Computed values

orthorhombic Rb2Se3 (Cmc21), 300 K by r2SCAN+rVV10 -> cubic forces at classical thermal displacements percent of harmonic 27, four phonon percent of heat carrying phonons scattering 10, tunnelling percent of conductivity 16
hexagonal Zn6InSn (P-6m2) by HSE -> calculated band gap 0.00 eV
orthorhombic SnBi3Sb4 (Amm2) by r2SCAN+rVV10 -> field gradient Vzz (Sn) 4.63 ×10²¹ V/m², field gradient's asymmetry (Sn) 0.30
monoclinic SrGe2O5 (C2/c) by r²SCAN -> hole mass (at 2° from c) 2.2 m_e, hole mass (at 2° from the normal to the bc plane) 3.4 m_e, hole mass (along b) 8.9 m_e
hexagonal V2CSb (P63/mmc), +3% (0001) biaxial strain by r²SCAN -> lattice constant a 3.272 Å, lattice constant c 12.11 Å, density 6.969 g/cm³, mean distance to the nearest neighbour 2.283 Å, shortest distance from V to its first shell of neighbours 2.101 Å, longest distance from V to its first shell of neighbours 2.101 Å
(311)-oriented cubic MnV2O4 surface, slab: large by RPBE -> adsorption energy of H by RPBE -0.76 eV
marcasite-type OsTe2 by r²SCAN -> mean phonon frequency (Os) 150 cm-1, mean phonon frequency (Te) 161 cm-1
F-43m CuBr(100) on Pmc21 InGaN2(100) [wurtzite (11-20)] by r2SCAN+rVV10 -> work of separation 1.22 J/m², shortest distance across 1.87 Å, interface dipole 0.28 eV
K3SbSe4 (R3c), at 300 K by r2SCAN+rVV10 -> frequency below which heat is carried (50%) 35 cm-1, frequency below which heat is carried (90%) 112 cm-1
cubic PtAgZn2 (Fm-3m) by HSE -> calculated band gap 0.00 eV
tetragonal FeRh2In (P4/mmm), under uniaxial strain of -1.5% in the [100] direction by MACE-MPA-0 (machine-learned potential) (remark: without LO-TO splitting) -> highest zone-center phonon 203 cm⁻¹
CsCl-type MnPd, -1.2% (001) biaxial strain by r²SCAN (remark: not the ground state) -> volume 15.2 Å³ per atom; vs experiment: unstrained MnPd (Pm-3m): volume 15.63 Å³/atom (diffraction)